Calculated properties

ZnBeTe2 [Pna21, #33]; r2SCAN shifted to the HSE06 gap+SOC; theoretical onset above band gap: 0.72 eV; onset of direct absorption at 10 per μm: 3.70 eV; direct absorption at 589 nm: 0.00 per μm; efficiency of an ideal solar cell 0.5 μm thick by direct absorption: 2.6 %
Rh2O3(II)-type aluminum(III) oxide, fluorine-for-oxygen substitution, 4c position, (x, y, z) = (0, 0.95, 0.25), growth chemical potentials minimizing the defect's E_form; r2SCAN with HSE06 band edges (remark: further charges may be stable); formation energy with Fermi level in mid gap: -0.03 eV
HfRuC [P-62m, #189]; r2SCAN; mean interband ε2 from 800 to 2500 nm: 14
gamma-gallium monoselenide; r2SCAN+rVV10; shear modulus: 20.3 GPa; Young's modulus: 50.3 GPa; Poisson ratio: 0.24; density: 5.03 g/cm³; hydrostatic bulk modulus: 26.3 GPa; universal anisotropy index: 3.2; vs measured: GaSe (P-6m2): bulk modulus = 28.6 GPa (the Reuss average, which is a lower bound, from measured elastic constants); GaSe (hexagonal, layered): density = 5.03 g/cm³
CdBe3Te4 [Pmn21]; HSE06; theoretical band gap: 2.5 eV
KNa2POS3 [Cm, #8]; PBEsol; static permittivity: 8
Mg32Rh31Si32P [Cm, #8]; r2SCAN; energy of formation: -0.7 eV/atom
BaAgP [P63/mmc, #194], temperature: 300 K; r2SCAN+rVV10; lattice thermal conductivity (a): 4.3 W/(m K); lattice thermal conductivity (b): 4.3 W/(m K); lattice thermal conductivity (c): 4.4 W/(m K)
V3GeC [Cmcm, #63]; r2SCAN; resistivity at 300 K of a square wire 8 nm wide in r2SCAN, with any correction for spin-orbit coupling: 36.8 μΩ cm; Drude lifetime of the electrons at 300 K in r2SCAN, with any correction for spin-orbit coupling: 9.9 fs; phonon-limited resistivity at 77 K by Ziman's formula in r2SCAN, with any correction for spin-orbit coupling: 5.20 μΩ cm; plasma energy in r2SCAN, with any correction for spin-orbit coupling: 3.10 eV; rise of the phonon-limited resistivity with temperature at 300 K in r2SCAN, with any correction for spin-orbit coupling: 0.408 % per K; ratio of the highest to the lowest resistivity by direction: 2.77
CaRhSb2 [R3m]; r2SCAN+rVV10; resistivity times mean free path along worst axis: 43.5 ×10⁻¹⁶ Ω m²
Na2PTe3 [C2/m, #12]; r2SCAN+rVV10; nearest neighbours (P–P): 2.33 Å; nearest neighbours (P–Te): 2.43 Å; nearest neighbours (Na–Te): 3.15 Å
Zr3Mn4Si4 [Immm]; r2SCAN; volume: 16 Å³/atom
rubidium bisulfide (RbHS) [P21/m, #11], constrained to the KHS lattice; HSE06+BSE; binding energy of the lowest direct exciton: 0.730 eV; energy of the lowest bright exciton: 3.876 eV; refractive index at 589 nm with excitons: 1.924
HfZr2TiTe8 [P2/m, #10]; LDA; density of states within about 0.4 eV of the Fermi level: 0.420 states/eV per atom
Li2TiI6 [P-31m, #162]; r2SCAN+D3(BJ); volume: 32 Å³/atom
In5Sn2 [C2/m, #12]; r2SCAN; absorption of a small sphere in water (400 to 700 nm): 4.8 μm²/μm³; absorption of a small sphere in water (700 to 1350 nm): 1.6 μm²/μm³